ordered RbI₁.₅Br₀.₅ (space group C2/m, #12)
functional: hybrid DFT (HSE06)
calculated lowest direct bandgap: 2.934 eV

Ba2MgMoO6 (space group Fm-3m)
functional: DFT-PBEsol
calculated lowest direct bandgap: 2.208 eV
expt.: band gap = 2.7 eV (powder, diffuse reflectance)

wurtzite zinc(II) sulfide (space group P6₃mc, #186), at 4 GPa
functional: mBJ
calculated lowest direct bandgap: 3.987 eV
expt.: ZnS (2H, P63mc) at ambient pressure: band gap = 3.91 eV (2 K, gap at Gamma)

CaSnTe₂ (space group P4/mmm, #123), (001)-plane biaxial strain: -3%
functional: DFT-PBEsol
remark: doubtful: the gap is so narrow that the bands may be crossed or inverted
calculated lowest direct bandgap: 0.053 eV

LiBeAs (space group P6₃mc, #186), (11-20) facet, 9.6 Å slab
functional: hybrid DFT (HSE06)
calculated lowest direct bandgap: 1.470 eV

SrAg₂Te₂ (space group P-3m1, #164)
functional: WC
calculated lowest direct bandgap: 0.794 eV

K2YBiS4 (space group P2/m), +2.25% uniaxial strain along [100], other dimensions held
functional: GW (G₀W₀@r²SCAN)
calculated lowest direct bandgap: 3.405 eV

Li₂CdSnS₄ (space group I-42m, #121), (001)-plane biaxial strain: +3%
functional: AM05
calculated lowest direct bandgap: 1.708 eV
expt.: unstrained Li2CdSnS4 (Pmn21): optical gap = 3.26 eV (diffuse-reflectance spectroscopy)

cubic double perovskite strontium aluminum niobate, +2% (001) biaxial strain, out-of-plane dimension fixed
functional: GLLB-SC
calculated lowest direct bandgap: 5.293 eV

KAlC₂O₆ (space group R-3, #148)
functional: DFT (r2SCAN)
calculated lowest direct bandgap: 5.811 eV

CuZnAlSe₃ (space group Cm, #8)
functional: hybrid DFT (HSE06)
calculated lowest direct bandgap: 1.762 eV

UCd₂O₅ (space group C2/c, #15)
functional: HISS+SOC
calculated lowest direct bandgap: 4.563 eV
directional harmonic mean hole mass ⟨1/mh*⟩⁻¹: 2.597 mₑ

ordered Zn₀.₅Cd₀.₅SnP₁.₅As₀.₅ (space group P1, #1), +2% (001) biaxial strain, out-of-plane dimension fixed
functional: DD-r²SCANH
calculated lowest direct bandgap: 0.922 eV

germanium (space group Cmcm, #63)
functional: N12-SX
calculated lowest direct bandgap: 0.915 eV

ScInW₂O₈ (space group P-3m1, #164), at 6 GPa
functional: DFT-PBEsol
calculated lowest direct bandgap: 2.379 eV

InSbF₆ (space group C2/m, #12), sheared by +1.5% between the [100] and [010] axes
functional: hybrid DFT (HSE06)
remark: doubtful: the cells may differ in a second way, such as a distortion that only some of them made, so their differences needn't come from the stated change
calculated lowest direct bandgap: 4.881 eV